PtDyGe (Pnma) was studied in DFT-PBE, where its volume per atom equals 19.6 A^3/atom. As measured, it has a volume of 19.21 Å³/atom (diffraction).